Calculated properties

- ZnSc9N10 [R3m]: DFT (r2SCAN) formation energy -1.89 eV per atom
- PuCr2Tl3Se6 [C2/m]: r2SCAN+rVV10 states at the Fermi level per eV per atom of its element (Tl 6s) 0.008, states at the Fermi level per eV per atom of its element (Tl 6p) 0.057, states at the Fermi level per eV per atom of its element (Cr 3d) 0.14, states at the Fermi level per eV per atom of its element (Pu 6d) 0.011, states at the Fermi level per eV per atom of its element (Pu 5f) 0.16, states at the Fermi level per eV per atom of its element (Se 4p) 0.037
- W2Rh4CuNi [P4/nmm]: DFT (r2SCAN) lattice constant a 3.854 Å, lattice constant c 14.61 Å, density 13.79 g/cm³, mean distance to the nearest neighbour 2.654 Å
- bilayer with PtTe2 on top of Mo0.5W0.5Te2: r2SCAN+rVV10 binding energy 15.7 meV/Å², spacing 3.82 Å, interface dipole 0.104 eV
- TaPtAl [F-43m]: DFT-PBEsol lowest optical phonon at the zone centre (negative if imaginary) 182.2 cm⁻¹, birefringence (extraordinary less ordinary index) 0.000
- monoclinic chromium(III) chloride, at a temperature of 300 K: r2SCAN+U+rVV10 median speed (heat carriers along the worst direction) 1.5 km/s, median lifetime (heat carriers along the worst direction) 17 ps
- amorphous Si0.65Sr0.35O1.65: r2SCAN+rVV10 (remark: a learned potential made the glass) electronic dielectric constant 2.55, static dielectric constant 7.66
- NiFeP [P4/nmm]: DFT-PBEsol elastic constant C44 -16.00 GPa, largest spin moment on one atom 0.920 μB
- CaSnS3 [Cmcm], on the lattice of SrSnS3: HSE12+SOC calculated smallest direct gap 1.575 eV [lab value: CaSnS3 (orthorhombic, Pnma): band gap 1.72 eV (film)]
- polar orthorhombic hafnium oxide, migration of the indium interstitial, q=+1: hybrid DFT (HSE06) migration barrier (along [0 0 1]) 1.36 eV
- GaIn2BP4 [I-42m], with the lattice vectors of In2GaBAs4: DFT (r2SCAN) bulk modulus 50 GPa
- Sn3SiS4Te4 [P1]: DFT (LDA) volume 29.2 Å³ per atom
- Al2Ta2Ti [P4/mbm]: DFT (r2SCAN) nearest neighbours (Al–Al) 2.49 Å, nearest neighbours (Ta–Al) 2.63 Å, nearest neighbours (Ti–Al) 2.75 Å
- In5AuSr [P4/mmm]: DFT (r2SCAN) unscreened plasma energy of free electrons 5.74 eV, least unscreened plasma energy over polarisations 5.31 eV, lowest plasmon 11.40 eV, plasmonic quality −ε1/ε2 at 633 nm 0.87, sunlight absorbed by an opaque piece 26 %, daylight through a 10 nm film 21 %
- GaIrRhMn [F-43m]: DFT (r2SCAN) electrons per atom (filled shells, Ga 4s) 1.2, band centre from the Fermi level (filled shells, Ga 4s) -7.69 eV, electrons per atom (filled shells, Ga 4p) 2.4, band centre from the Fermi level (filled shells, Ga 4p) -4.33 eV
- YInO3 (yttrium indium oxide) [P63cm]: DFT (r2SCAN) mean Bader charge (Y) 2.26 e, mean Bader charge (In) 1.90 e, mean Bader charge (O) -1.39 e
- CeK2Se3 [C2/m]: r2SCAN+rVV10 energy above hull 0.0 meV/atom, cohesive energy 4.12 eV/atom, density 4.07 g/cm³
- IrGe [R-3m]: DFT-PBEsol (remark: without LO-TO splitting) highest zone-center phonon frequency 238 cm⁻¹
- Bi2Ca2Se5 [P-3m1], Bi_i defect, under the most favorable growth conditions for the defect: r2SCAN+rVV10 with HSE06 band edges (remark: further charges may be stable) formation energy with Fermi level at valence band top (charge +3) -1.57 eV, formation energy with Fermi level at valence band top (charge +1) 1.22 eV, formation energy with Fermi level at valence band top (charge -1) 3.95 eV
- HgZnSSe [R3m], +1.5% biaxial strain in the (0001) plane: Stillinger-Weber (force field) lowest optical phonon at the zone centre (negative if imaginary) 74.86 cm⁻¹
- AcCN2Br [P21/m]: DFT (r2SCAN) hole mass (along a) 0.80 m_e, hole mass (along b) 3.0 m_e, hole mass (normal to the ab plane) 30 m_e
- Ga6ZnAg2 [C2/m]: DFT (r2SCAN) volume 17.7 Å³ per atom
- Pb2CdSnTe4 [F222]: DFT-PBEsol (remark: doubtful: it relaxed to a cell whose proportions differ from the given one's by over 8%) volume 31.2 Å³ per atom
- ZnAgAu2 [P4/mmm], at a pressure of 16 GPa: PET-OMAD-S (machine-learned potential) lowest optical phonon at the zone centre (negative if imaginary) 79.91 cm⁻¹
- zinc-blende BP [F-43m], +2% uniaxial strain along [110]: hybrid DFT (HSE06) calculated smallest direct gap 4.085 eV [lab value: BP (F-43m): smallest direct gap 4.25 eV (film, photo- and electroreflectance)]
- SrGeTeO6 [P312], ion: Mn2+, site: Sr: a hybrid's calculation of manganese's light (HSE06 ΔSCF on r2SCAN+U's structure, scaled to measurement) energy of Mn²⁺'s emission 2.61 eV
- La4Ba3Se9 [R3]: DFT (r2SCAN) density 4.812 g/cm³, mean distance to the nearest neighbour 3.026 Å, lattice constant a 7.756 Å, lattice constant c 33.35 Å, mean distance from the Se site to its first shell of neighbours 3.139 Å
- RbTaF6 [Fm-3m], +2% uniaxial strain along [001]: hybrid DFT (HSE06) calculated band gap 8.79 eV
- BiLaO3 [Pnma]: DFT (r2SCAN) formation energy -2.46 eV per atom
- α-quartz silica, Mg_Si-Sn_Si associate: hybrid DFT (HSE06) (remark: the host may rearrange around Mg_Si–Sn_Si(0); the host may rearrange around Mg_Si(0)) binding energy (positive if they attract) (Mg_Si(0) + Sn_Si(0) → Mg_Si–Sn_Si(0)) 1.44 eV
- GaCo2MnC [P4/mmm]: DFT (r2SCAN) largest spin moment within a sphere 2.46 μB
- RhAu3Sn6 [P21/c]: DFT (r2SCAN) states at the Fermi level 0.38 per eV per atom